| Formula | Symmetry | Case | measured | Method | Cell volume per atom [Å³ per atom] |
|---|---|---|---|---|---|
| B11 TiAg | P4/nmm | - | TiAg (P4/mmm): volume = 17.17 Å³/atom (diffraction) | PBEsol | 16.6 |
| BaTaS3 | P63/mmc | - | volume = 23.31 Å³/atom (diffraction) | r2SCAN | 23.7 |
| Al2AsSb | P-4m2 | -1% biaxial strain in the (001) plane | - | PBE | 26.9 |
| Cs2PtH6 | Fm-3m | - | - | r2SCAN | 20.1 |
| Ca3GeP | Pm-3m | - | - | r2SCAN | 30.9 |
| RuIrSb2 | P21/c | - | - | r2SCAN | 18.7 |
| Ti2AlN | P63/mmc | - | - | PBEsol | 12.9 |
| BaMg2Sb2 | P-3m1 | under 3 GPa pressure | BaMg2Sb2 (P-3m1) at ambient pressure: volume = 31.92 Å³/atom (diffraction) | PBEsol | 29.6 |